Calculated properties

rhombohedral GaBAsSb (space group #160) ((0001) biaxial strain, ε = +1.6%) was studied in HSE06@PBE, where its theoretical bandgap equals 1.25 eV.
L12 Ni3Mn(111) (space group #221) (8.1 Å thin film) was studied in revPBE, where its theoretical bandgap equals 0.00 eV. In experiments on bulk Ni3Mn (ordered fcc, Pm-3m), the band gap is 0 eV (metallic, no gap).
orthorhombic thallium niobium sulfide (TlNbS3) (space group #36) was studied in DFT-r2SCAN, where its theoretical bandgap equals 0.35 eV.
Within optB86b-vdW, rhombohedral perovskite CsGeBr3 is found to have a theoretical bandgap of 0.83 eV.
Within DD-RSH-CAM with spin-orbit coupling, orthorhombic Cs2Pb2ClF5 (space group #44) is found to have a theoretical bandgap of 5.10 eV.
Within DFT-HSE06, RbI3 (space group Pa-3) is found to have a theoretical bandgap of 2.79 eV.
zinc selenide (ZnSe) ((111) biaxial strain, ε = +2%) was studied in DFT-PBEsol, where its theoretical bandgap equals 1.03 eV. Measurements on unstrained ZnSe (sphalerite, F-43m) find a band gap of 2.58 eV (at Γ).
Within DFT-HSE06, NaPrCl4 (space group P3) (remark: 4f levels left out) is found to have a theoretical bandgap of 5.78 eV.
Within DFT-PBEsol, Ca3NSb (space group Pm-3m) is found to have a theoretical bandgap of 0.31 eV.
Within DFT-r2SCAN, rhombohedral Th3Be2Ge2C (space group #166) is found to have a theoretical bandgap of 0.00 eV.
KBi2Cl7 (space group Cmmm) was studied in DFT-HSE06, where its theoretical bandgap equals 2.70 eV.
CaHo3Ni4B16 (space group I-4m2) was studied in DFT-PBEsol (remark: 4f levels left out), where its theoretical bandgap equals 0.00 eV.
Within DD-r²SCANH with spin-orbit coupling, orthorhombic GaSeBr (space group #62) is found to have a theoretical bandgap of 3.73 eV.
hexagonal barium copper selenide (Ba2CuSe3) (space group #174) (at 4.5 GPa) was studied in DFT-PBEsol, where its theoretical bandgap equals 0.00 eV.
Within GLLB-SC, rock-salt CaTe (space group Fm-3m) is found to have a theoretical bandgap of 2.96 eV. As measured, it has an optical gap of 4.1 eV.
RbBiO2 (space group R-3m) was studied in PBE0@PBE, where its theoretical bandgap equals 2.45 eV.
Within DFT (LDA), tetragonal ruthenium nickel germanide (RuNiGe2) (space group #123) is found to have a theoretical bandgap of 0.00 eV.
Within B3LYP, monoclinic copper indium gallium oxide (Cu3InGa2O6) (space group #12) is found to have a theoretical bandgap of 2.52 eV.
monoclinic Ba2Mn2As2O (space group #12) was studied in DFT-HSE06, where its theoretical bandgap equals 1.62 eV.
Within DFT-HSE06, cubic IrAsTe (space group #198) is found to have a theoretical bandgap of 1.48 eV.
CsGaCl4 (space group P21/m) was studied in DFT-HSE06, where its theoretical bandgap equals 5.76 eV.
SbGa3Al2N6 (space group Cm) was studied in HSE06@PBE, where its theoretical bandgap equals 0.96 eV.
TlSO2Cl (space group P21) was studied in DFT-HSE06, where its theoretical bandgap equals 3.76 eV.
Within DFT (LDA), trigonal gallium aluminum nitride (GaAlN2) (space group #156) ((0001) biaxial strain, ε = +2%) is found to have a theoretical bandgap of 2.63 eV.